First-principles data

R$\bar{3}$ CaPtF$_{6}$(12$\bar{3}$2) on top of C2/c MgGeO$_{3}$(110) by r2SCAN+rVV10 → work of interfacial separation 0.95 J m-2, d$_{min}$ (film–substrate) 1.98 Å, interface dipole barrier -0.69 eV
rock-salt NaF (space group Fm-3m), -0.8% biaxial strain in the (001) plane by GGA-PBEsol → low-frequency dielectric constant 5.0 [measured: unstrained NaF (rock salt, Fm-3m): static permittivity = 5.07]
orthorhombic Ti$_{2}$WMoSe$_{8}$ (space group Imm2), As replacing Se (site 3 of 4), 1 in 16 by PET-OMat-S (machine-learned potential) (remark: doubtful: it includes the strain energy of another functional's geometry) → substitution energy E$_{sub}$ 1.78 eV
monoclinic Mn$_{3}$Ga$_{2}$O$_{8}$ (space group C2/m) by r2SCAN+U → theoretical energy gap 0.52 eV
orthorhombic Tl$_{2}$AgBrCl$_{3}$ (space group Amm2) by r2SCAN+rVV10 → density-of-states mass of conduction electrons 8.3 m_e, effective density of states in the conduction band at 300 K 6e+20 cm^-3, gap to the next-higher conduction band in the same spin channel 2.80 eV, valence-band hole effective mass 0.53 m_e, m*$_{DOS}$,h 0.51 m_e, hole effective density of states (Nv) at 300 K 9.2e+18 cm^-3
hexagonal Ru₃UB₂ (space group No. 191) by r²SCAN (remark: metallic, and in good metals electrons carry most of the heat) → Pugh's ductility index (B/G) 1.75, longitudinal acoustic velocity 6.05 km/s, shear wave velocity 3.44 km/s, mean sound speed 3.83 km/s, Θ$_{D}$ 486 K, lower limit of lattice thermal conductivity 1.3 W/mK [measured: Debye temperature = 249 K (calorimetric, T^3 term of low-temperature specific heat)]
C9H4FeN2O4 (space group P21/c) by r2SCAN+rVV10 shifted to the HSE06 gap → threshold energy for direct absorption of 1 per micrometer 3.20 eV, theoretical absorption onset energy minus bandgap 0.04 eV, threshold energy for direct absorption of 10 per micrometer 5.22 eV, 589 nm absorption coefficient due to k-conserving transitions 0.00 per μm, ideal solar cell efficiency for a 0.5 μm thick absorber with direct absorption only 1.9 %
cubic Cr$_{3}$S$_{4}$ (space group Fd$\bar{3}$m) by r²SCAN → NN Cr–S separation 2.34 Å